DFT results

With r²SCAN+rVV10, we obtain for Na<sub>5</sub>AuBi<sub>2</sub> (I4/mcm) a volume of 27 Å³/atom.

Calculations on KZnI (P4/nmm) with HSE06 yield a volume of 53 Å³/atom.

Calculations on NiMnS<sub>2</sub> (R-3m) with r2SCAN yield a volume of 15 Å³/atom.

Calculations on RbLaMg4As4 (C2/c) with r2SCAN yield a volume of 26 Å³/atom.

With PBE, we obtain for CaAl2Si2-type BaCd<sub>2</sub>As<sub>2</sub> a volume of 28 Å³/atom.

With PET-OMAD-S (machine-learned potential), we obtain for Nb<sub>7</sub>Au (Im-3m) a volume of 17 Å³/atom.

Calculations on (H3O)Cl·H2O (Pm) with optB86b-vdW yield a volume of 11 Å³/atom. Experiment gives H5ClO2 (P21/c) a volume of 9.90 Å³/atom (diffraction).

Calculations on Nd<sub>3</sub>HO<sub>4</sub> (Pmma) with r2SCAN yield a volume of 15 Å³/atom.